When amorphous germanium-tellurium-selenium (40 at.% Ge, 36 at.% Te and 24 at.% Se) is calculated with r2SCAN+rVV10 (remark: a learned potential made the glass; this method failed its lab check; its conductivities tend to be low), the kAF (T = 300 K) is 0.153 W/(m·K) and the thermal diffusivity D at T = 300 K is 0.118 mm²/s.
We ran r2SCAN+U on LiTiO2 [P-1, No. 2] and found that its B/G ratio is 1.72, its longitudinal wave speed cL is 7.29 km s⁻¹, its shear wave velocity is 4.18 km s⁻¹, its mean sound velocity vm is 4.64 km s⁻¹, its TD is 652 K and its minimum lattice thermal conductivity κ_min is 1.9 W/(m·K).
When TiNi12Ge3 [P4/mmm, No. 123] is calculated with r2SCAN, the (ρλ)_max (worst transport axis) is 32.8 ×10⁻¹⁶ Ω m².
When HfMnNi6 [P4/mmm] is calculated with r2SCAN, the real part ε1 of the complex permittivity for 633 nm light is 5.4 and the imaginary permittivity ε″ at 633 nm is 32.
When the Mössbauer signal from 193Ir nuclei in Nb4Mo3Ir [Pmmm, No. 47] is calculated with r2SCAN, the iridium isomer shift referenced to metallic iridium is 1.49 mm/s.
When CaCdSe2 [Pmn21, No. 31] is calculated with r2SCAN, the calculated direct gap Eg^dir is 1.30 eV.
When YCoF6 [R-3, No. 148] is calculated with r2SCAN (remark: doubtful: the run may have ended in a false, metastable or unconverged electronic or spin state), the lowest zone-center optical phonon frequency (negative if imaginary) is -740.3 cm-1.
When AlAsSiS [P3m1] is calculated with PET-MAD-S 1.6+D3(BJ) (machine-learned potential), the polycrystalline shear modulus in the Voigt-Reuss-Hill approximation is 23.35 GPa, the modulus of elasticity (Hill average) is 58.07 GPa, the C11 is 129.9 GPa, the C12 is 32.52 GPa, the C13 is 14.39 GPa and the C33 is 33.46 GPa.
We ran r2SCAN+rVV10 on zirconium(IV) molybdate [C2, No. 5] and found that its volume per atom is 13 Å³ per atom. In experiments on ZrMo2O8 (C2/c), the volume is 13.00 Å³/atom (diffraction).
We ran vdW-DF2 on Sr3VN3 [Cmcm] (remark: doubtful) and found that its hole effective mass mh* harmonically averaged over directions is 1.969 m0.
When Cs2MoO2S2 [P21/c] is calculated with r2SCAN+rVV10 and r2SCAN, the band center of the strongest IR absorption is 863 cm-1, the band strength A of the most intense IR absorption is 578 km/mol, the total infrared absorption intensity is 2003 km/mol and the ωLO,max is 909 cm-1.
We ran r2SCAN+rVV10 on C4H10Cl4MoO2 [Cc, No. 9] and found that its distance to the convex hull is 146 meV/atom, its atomization energy per atom is 3.95 eV atom⁻¹ and its D_calc is 2.10 g/cm³.
When Pb3SnS4 [R-3m, No. 166] (+1.2% equibiaxial strain in (0001)) is calculated with r2SCAN, the lowest zone-center optical phonon frequency (negative if imaginary) is -59.60 cm-1.
We ran r2SCAN+rVV10 on NiO [Fm-3m] and found that its formation enthalpy is -1.2 eV atom⁻¹. Measurements on it find a formation enthalpy of -58.4 kcal/mol, or -1.27 eV/atom (NaCl type, 298 K).
We ran r2SCAN+U on LiWMoO3(PO4)2 [Cm] and found that its magnitude of the Mo spin magnetic moment with spin-orbit coupling is 0.42 Bohr magnetons.
When CaY2AlO [P4/mmm, No. 123] is calculated with LDA, the density of states within about 0.2 eV of the Fermi energy is 0.390 states/eV per atom.